1. Na3SeO4F (I4/mcm): SevenNet-0 (machine-learned potential) elastic constant C44 15.12 GPa, Poisson's ratio (Hill average) 0.298, longitudinal speed of sound in a polycrystal 4.039 km/s, transverse speed of sound in a polycrystal 2.166 km/s, elastic Debye temperature 299.6 K
2. Fm-3m NaBr(100) deposited on Fm-3m BaF2(110): r²SCAN+rVV10 work of separation 0.473 J/m², shortest distance across 2.36 Å, interface dipole 2.03 eV
3. tetragonal strontium molybdate: r²SCAN volume 14.6 Å³/atom; vs measured: volume 14.64 Å³/atom (298 K, diffraction)
4. R32 Ni3S2(21-31) on R-3m RbDyS2(10-14): r²SCAN+rVV10 with HSE06 band edges (remark: this method failed a lab check: a barrier's change between two metals on one substrate; 4f levels left out) electron barrier 2.08 eV, hole barrier 1.06 eV
5. Ba2AuIn4Ge3 (P-4m2): r²SCAN field gradient Vzz (Ba) -2.85 ×10²¹ V/m², field gradient's asymmetry (Ba) 0.53, quadrupole coupling size (Ba) 16.3 MHz, highest NQR line (Ba) 8.50 MHz
6. CaVP2O7 (P-1): r²SCAN+U elastic constant (C45) -9.8 GPa, elastic constant (C46) 0.5 GPa, elastic constant (C56) 4.7 GPa
7. P4/mmm TiAl(001)/P212121 BaGeO3(001) interface: r²SCAN+rVV10 with HSE06 band edges (remark: this method failed a lab check: a barrier's change between two metals on one substrate) electron barrier 0.33 eV, hole barrier 5.18 eV
8. Ca3Ag3SiP2 (P-62m): r²SCAN interband ε2 (0.5 eV) 11, interband ε2 (0.75 eV) 12, interband ε2 (1 eV) 9.2, interband ε2 (1.25 eV) 1.4, interband ε2 (1.5 eV) 2.5, interband ε2 (2 eV) 4.1